ZnH(OH) (space group Pna21)
functional: DFT-r2SCAN
computed band gap: 4.40 eV

(10$\bar{1}$1)-oriented NiAs-type AuSn surface, top layer Sn, then Au
functional: DFT-r2SCAN
work function: 4.39 eV

orthorhombic CoPt (space group Cmcm, #63)
functional: DFT-r2SCAN
colour CIELAB (L*): 85
colour CIELAB (a*): 3
colour CIELAB (b*): 0.00
colour CIELAB (C*): 3

(010)-oriented monoclinic NiO$_{6}$Sr$_{2}$U surface (space group P2$_{1}$/c, #14), top layer half a layer of O, then half a layer of O and Sr, from the bulk band edges
functional: DFT-HSE06
surface electron affinity: 3.41 eV

monoclinic AlO$_{6}$ScY$_{2}$ (space group P2$_{1}$/c, #14), n-type carriers
functional: HSE06 + SOC
Seebeck coefficient at 900 K (doping 1e+18 per cm³): -690 μV/K
Seebeck coefficient at 900 K (doping 1e+19 per cm³): -492 μV/K
Seebeck coefficient at 900 K (doping 1e+20 per cm³): -298 μV/K
Seebeck coefficient at 900 K (doping 1e+21 per cm³): -128 μV/K

holmium nickel germanide (HoNi2Ge2) (space group I4/mmm, #139)
functional: DFT-r2SCAN
interband ε2 (3 eV): 9.8
interband ε2 (5 eV): 9.0

orthorhombic EuIn$_{4}$Pt (space group Cmcm, #63)
functional: DFT-r2SCAN
log moment slope with log volume: 0.02
hydrostatic bulk modulus: 66.1 GPa

tetragonal K$_{2}$NiO$_{6}$Pu (space group I4/mmm, #139)
functional: r2SCAN+U
other spins edge below the valence band top: 0.36 eV
other spins edge above the conduction band bottom: 1.43 eV

PrCrTeO6 (space group P-31c)
functional: r2SCAN+U
field gradient Vzz (Cr): 0.99 ×10²¹ V/m²
field gradient's asymmetry (Cr): 0.02
quadrupole coupling size (Cr): 3.58 MHz
highest NQR line (Cr): 1.79 MHz
field gradient Vzz (Te): 2.83 ×10²¹ V/m²
field gradient's asymmetry (Te): 0.04

tetragonal AgAsO$_{4}$Zn (space group I$\bar{4}$, #82)
functional: r2SCAN + SOC
undoped Seebeck coefficient (a, 900 K): -550 μV/K
undoped Seebeck coefficient (c, 900 K): -802 μV/K

α-PbO2-type GeO$_{2}$, (001) in-plane biaxial strain of +1.5%
functional: DFT-r2SCAN
lowest optical phonon at the zone centre (negative if imaginary): 191.2 cm⁻¹
mean electronic relative permittivity: 4.178
long-wavelength refractive index (mean over directions): 2.044
measured: unstrained GeO2 (P42/mnm): electronic permittivity = 4.1 (in the basal plane); unstrained GeO2 (crystalline, 4-coordinated Ge, P3121): refractive index = 1.708 (at 589 nm, mean over crystal directions if anisotropic)

rhombohedral Rh$_{3}$Y$_{2}$Zn (space group R$\bar{3}$m, #166)
functional: DFT-r2SCAN
states at the Fermi level: 0.60 per eV per atom

hexagonal B$_{2}$Ir$_{3}$Th (space group P6/mmm, #191)
functional: DFT-r2SCAN
computed band gap with spin-orbit coupling: 0.00 eV
measured: band gap = 0 eV (a metal, no gap)

orthorhombic Si$_{2}$Zr (space group Cmmm, #65)
functional: DFT-r2SCAN
mean Bader charge (Zr): 1.46 e
mean Bader charge (Si): -0.73 e

P2$_{1}$/c La$_{2}$SiO$_{5}$ (100) covered by Pm$\bar{3}$m CoGa (110)
functional: r2SCAN+rVV10
shortest distance across: 1.96 Å
interface dipole: 2.35 eV

Cd4SnS5 (space group I4/mmm)
functional: PET-MAD-S 1.6 (machine-learned potential)
energy of formation: -0.68 eV per atom

W2Ru7Co (space group P3m1)
functional: PBEsol+DMFT
largest lasting moment of a d shell in the paramagnet: 0.342 μB
largest instantaneous moment of a d shell: 1.580 μB
mass enhancement of the quasiparticles: 1.256

GaN–amorphous ZrN$_{0.36}$O$_{1.45}$ interface
functional: r2SCAN with hybrid band edges
remark: a learned potential made the glass
hole barrier: 0.199 eV

tetragonal MnTiW$_{2}$ (space group P4/nmm, #129), (001) in-plane biaxial strain of +1.2%
functional: SevenNet-l3i5 (machine-learned potential)
energy relative to the unstrained cell: 2.945 meV/atom
mean in-plane stress, positive in tension: 2.678 GPa

(112)-oriented tetragonal O$_{4}$SrW surface, top layer O, then O
functional: DFT-r2SCAN
outer atoms move out from slab middle (O): -0.06 Å

orthorhombic LaO$_{4}$Ta, native tantalum interstitial (Ta$_{\mathrm{i}}$), in the growth regime where the defect forms most readily
functional: r2SCAN with HSE06 band edges
remark: further charges may be stable; The perfect crystal gains by a distortion that a defect or a carrier set off in another calculation, so it is probably unstable at 0 K, and these numbers are for the undistorted form
formation energy with Fermi level in mid gap: -4.86 eV

Ba2SnSbO6 (space group Fm-3m)
functional: DFT-r2SCAN
remark: metallic, and in good metals electrons carry most of the heat
bulk over shear modulus: 1.68
longitudinal sound speed: 6.19 km/s
transverse sound speed: 3.56 km/s
mean sound speed: 3.96 km/s
Debye temperature: 481 K
minimum lattice thermal conductivity: 1.2 W/(m K)

rhombohedral In$_{11}$S$_{16}$ (space group R$\bar{3}$m, #166)
functional: DFT-PBEsol
energy of formation: -0.56 eV per atom

In7Ga5 (space group Pmm2)
functional: DFT-r2SCAN
volume: 22.9 Å³ per atom